The first electron affinity of ytterbium (Yb) is not positive, as its atom forms no stable anion.

The measured first electron affinity of fluorine (F) is 3.40 eV.

The first electron affinity of iodine (I) is 3.06 eV.

The first electron affinity of lithium (Li) is 0.62 eV.

Dysprosium (Dy) has a first electron affinity of 0.015 eV.

The measured first electron affinity of uranium (U) is 0.31 eV.